1. cuprite (copper(I) oxide), at a pressure of 4 GPa: DFT (r2SCAN) hole mass (harmonic mean over directions) 0.396 m_e [observed: Cu2O (cuprite, Pn-3m) at ambient pressure: hole mass 0.575 m_e (time-resolved cyclotron resonance)]
2. ZrS2 (zirconium disulfide) (Pca2_1), ε_[100] = -1.5%, uniaxial: DFT-PBEsol hole mass (harmonic mean over directions) 0.409 m_e, energy relative to the unstrained cell 2.036 meV/atom, uniaxial stress, positive in tension -2.230 GPa
3. TaNbO5 (Cm), -0.75% biaxial strain in the (001) plane: DFT (r2SCAN) hole mass (harmonic mean over directions) 1.266 m_e, energy relative to the unstrained cell 0.948 meV/atom, mean in-plane stress, positive in tension -1.369 GPa
4. K2MnS2 (Ibam), +1.6% [100] uniaxial strain, lateral dimensions fixed: DFT-PBEsol hole mass (harmonic mean over directions) 0.918 m_e, largest spin moment on one atom 4.063 μB, energy relative to the unstrained cell 0.372 meV/atom, uniaxial stress, positive in tension 0.578 GPa [observed: unstrained K2MnS2 (orthorhombic K2MnS2 type, Ibam): ordered moment 2.279 μB (single crystal, for Mn, 4 K, single-crystal neutron diffraction)]
5. BNO4 (I-4): DFT-PBEsol (remark: doubtful) hole mass (harmonic mean over directions) 2.604 m_e
6. Ga4P2AsSb (I-4), +1.6% biaxial strain in the (110) plane, other dimensions held: DFT-PBEsol hole mass (harmonic mean over directions) 0.101 m_e, energy relative to the unstrained cell 5.682 meV/atom, mean in-plane stress, positive in tension 2.597 GPa
7. Mo4SSe7 (Pm), +2.4% [100] uniaxial strain, lateral dimensions fixed: rVV10 hole mass (harmonic mean over directions) 0.842 m_e
8. KLi2Sb (Fm-3m): DFT (LDA) hole mass (harmonic mean over directions) 0.221 m_e
9. HfTiSi2O8 (Cmmm), (2+2) SL: AM05 hole mass (harmonic mean over directions) 1.857 m_e
10. LiBiO3 (lithium bismuthate) (R-3c): mBJ (remark: doubtful) hole mass (harmonic mean over directions) 2.832 m_e
11. cesium silver bismuth chloride double perovskite (Fm-3m): SCAN hole mass (harmonic mean over directions) 0.415 m_e
12. Cs4Au6S5 (P31m), at a pressure of 1 GPa: DFT (r2SCAN) hole mass (harmonic mean over directions) 2.388 m_e